First-principles data

Formula; Space group; Case; Method; Result; measured
Ca2Pd6Sb; C2/m; (100) surface, 19.0 Å film; r2SCAN; theoretical bandgap energy 0.00 eV; -
Ba3Pt4Zn4; I-43m; -; r2SCAN; "average net Bader charge per Ba atom 1.29 e; average net Bader charge per Pt atom -1.25 e; average net Bader charge per Zn atom 0.28 e"; -
BaIrNiSi2; I-4m2; -; r2SCAN; "unscreened Drude ħω_p 3.59 eV; minimum unscreened plasma energy over polarizations 2.10 eV; lowest plasmon energy 12.00 eV; −ε′/ε″ (633 nm) 0.31; α_s (opaque sample) 46 %; visible light transmission (VLT) through a 10 nm film 39 %"; -
AgPd3Sr6; P21/m; -; r2SCAN; "partial DOS of Sr 4d states at E_F per eV and Sr atom 0.48; partial DOS of Pd 4d states at E_F per eV and Pd atom 0.066; partial DOS of Ag 4d states at E_F per eV and Ag atom 0.020"; -
Li6CuB4O10; P-1; -; r2SCAN+U; "onset of opposite-spin states below the top of the valence band 0.79 eV; absolute difference between majority- and minority-spin CBM energies 2.58 eV"; -
F6NaNiTl; P-31c; 300 K; r2SCAN+U; "frequency ω at which the normalized cumulative κ_L reaches 50% 45 1/cm; frequency ω at which the normalized cumulative κ_L reaches 90% 157 1/cm"; -
Mn2NiO4; P1; -; r2SCAN+U shifted to the HSE06 gap; "n_∞ 2.45; high-frequency relative permittivity 5.98; refractive index at 589 nm 2.70; birefringence Δn at long wavelengths 0.065; optical birefringence at 589 nm 0.124; direct absorption onset at α = 1 μm⁻¹ 1.78 eV"; -
CsLaS4Ti; P21/m; -; r2SCAN+rVV10; "magnitude of e²qQ/h at the La site 50.0 MHz; max. NQR freq. (La) 10.4 MHz; V_zz(Ti) -3.22 ×10²¹ V/m²; Ti-site field-gradient asymmetry parameter 0.31; magnitude of e²qQ/h at the Ti site 19.2 MHz; max. NQR freq. (Ti) 4.08 MHz"; -
F2Fe; Pbca; -; r2SCAN+U; "AFM ordering temperature (T_N) 31 K; T_MFA 44 K; Weiss temperature θ_W -69 K; magnon band width 7.2 meV; spin-wave velocity v_sw (maximum) 2.8 km/s; slowest magnon speed 1.4 km/s"; "F2Fe (P42/mnm): Néel temperature 78.1 K (ultrasonic attenuation), highest magnon energy 9.79 meV (by inelastic neutron scattering); F2Fe (phase not stated): Curie-Weiss temperature -117 K (body-centred tetragonal magnetic ion lattice)"
cubic CaO6Ta2; -; hole transport; r2SCAN + SOC; "900 K Seebeck coefficient when doped to 1e+18 carriers per cubic centimeter 864 uV/K; 900 K Seebeck coefficient when doped to 1e+19 carriers per cubic centimeter 666 uV/K; 900 K Seebeck coefficient when doped to 1e+20 carriers per cubic centimeter 467 uV/K; 900 K Seebeck coefficient when doped to 1e+21 carriers per cubic centimeter 270 uV/K"; -
BeF5In; C2/c; -; HSE06; "theoretical min. direct gap 7.59 eV; theoretical E_g^SOC 7.59 eV"; -
BaO8V3; P21/m; -; HSE06; magnetization M 0.00 μ_B/atom; -